Computed values

compound; symmetry; system; method; result; experimental value
BiSeBr (bismuth selenobromide); P2_1/m; -; HSE06+D3; calculated band gap 1.9 eV; BiSeBr (Pnma): optical gap = 1.54 eV (light polarised E perpendicular to c)
Cr3Se3Te; P6_3/m; -; r2SCAN meta-GGA; formation energy -0.6 eV/atom; -
B2K2O6Zr; R-3m; B vacancy; r2SCAN with HSE06 band edges; "unpaired electrons (charge +2) 1; unpaired electrons (charge +1) 0.00; unpaired electrons (charge -1) 0.00; unpaired electrons (charge -2) 1; unpaired electrons (charge -3) 0.00"; -
C22H28Cl6O9; R3m; -; r2SCAN+rVV10; "elastic constant (C11) 23.6 GPa; elastic constant (C12) 10.8 GPa; elastic constant (C13) 10.8 GPa; elastic constant (C33) 19.9 GPa; elastic constant (C44) 5.9 GPa; elastic constant (C14) 3.4 GPa"; -
Rb2CuBr7; I4/mmm; -; r2SCAN+rVV10 shifted to the HSE06 gap; "refractive index at 589 nm (across c) 0.95; refractive index at 589 nm (along c) 3.12"; -
MgAg6Al3; P21/m; (10-2) surface; r2SCAN meta-GGA; work function 4.3 eV; -
MgAg2SnS4; I-42m; -; DFT (PBEsol); volume 23 Å³/atom; -
alpha-Bi2O2(SeO3); Aem2; -; DFT-LDA; "lattice constant a 11.099 Å; lattice constant b 16.118 Å; lattice constant c 5.425 Å"; a = 11.425, b = 16.244, c = 5.487 Å (293 K, diffraction, on the paper's own axes)
Cu2Mg3PtY3; P-62m; at 2 GPa; r2SCAN meta-GGA; volume 21 Å³/atom; -
Hf3Ir5B2; P4/mbm; Pd substituting for Ir (12-fold site), 5% Pd; HSE06 hybrid DFT; density of states within about 0.4 eV of the Fermi level 0.213 states/eV per atom; -
AgIr3Sc4; P4/mmm; -; r2SCAN meta-GGA; "wavelength (dip in reflectance) 400 nm; reflectance (dip in reflectance) 32 %"; -
Ba3Fe2O5Te (001) surface; P4/mmm; terminated by a half-occupied layer of Te, with Ba beneath, from the bulk band edges; HSE06 hybrid DFT; surface electron affinity 4.5 eV; -
Ca7HfN6; Ibam; -; r2SCAN meta-GGA; cohesive energy with spin-orbit coupling 4.68 eV/atom; -
ZnBeTe2; P-4m2; -; r2SCAN+rVV10; "rms displacement at 298 K (Zn, c) 0.107 Å; rms displacement at 298 K (Zn, perpendicular to c) 0.111 Å; rms displacement at 298 K (Be, c) 0.110 Å; rms displacement at 298 K (Be, perpendicular to c) 0.109 Å; rms displacement at 298 K (Te, c) 0.093 Å; rms displacement at 298 K (Te, perpendicular to c) 0.093 Å"; -
Ge3NiPt4Sr2; P-4m2; -; r2SCAN meta-GGA; "quadrupole coupling size (Ni) 7.37 MHz; highest NQR line (Ni) 4.01 MHz"; -
GaP (gallium phosphide); -; interstitial Ca diffusion, 2+ charge state; RPA+ on HSE06's orbitals; migration barrier (in all three dimensions) 1.62 eV; -
Y6GeC2Se3; C2/m; -; r2SCAN meta-GGA; "unscreened plasma energy of free electrons 1.56 eV; least unscreened plasma energy over polarisations 1.35 eV; lowest plasmon 16.16 eV; sunlight absorbed by an opaque piece 66 %; daylight through a 10 nm film 46 %; width of hyperbolic range 0.00 eV"; -
In3N8Sc3Y2; Cmm2; neutral N vacancy (next to 3 In, 1 Sc and 2 Y), 32-atom supercell; r2SCAN meta-GGA; "mean outward shift of the defect site's first shell of neighbours 0.010 Å; largest shift of a host atom 0.114 Å"; -
Ta4TiCN4; P3m1; -; PBEsol+DMFT; "largest lasting moment of a d shell in the paramagnet 0.181 μB; largest instantaneous moment of a d shell 1.427 μB; mass enhancement of the quasiparticles 1.150"; -
MgPd4Sc2Y; R-3m; -; r2SCAN meta-GGA; "field gradient Vzz (Y) 0.46 ×10²¹ V/m²; field gradient's asymmetry (Y) 0.00; field gradient Vzz (Sc) 1.27 ×10²¹ V/m²; field gradient's asymmetry (Sc) 0.00; quadrupole coupling size (Sc) 6.75 MHz; highest NQR line (Sc) 1.45 MHz"; -
Al3CuLa2; P6/mmm; -; r2SCAN meta-GGA; "density 4.89 g/cm³; energy above competing phases 62 meV/atom; cohesive energy 4.17 eV/atom; states at Fermi level 0.73 per eV per atom"; -
CsCu3S2; P-3m1; temperature: 900, bands: hse06, carriers: holes, doping: 19; strained cells' levels (r2SCAN, without spin-orbit coupling); holes' deformation potential 1.0 eV; -
Mg23TeY6; Fm-3m; -; r2SCAN meta-GGA; "interband ε2 (3 eV) 8.6; interband ε2 (5 eV) 2.8"; -
high-temperature trivanadium pentoxide; -; -; r2SCAN meta-GGA; "shortest distance from V to its first shell of neighbours 1.826 Å; longest distance from V to its first shell of neighbours 2.129 Å"; -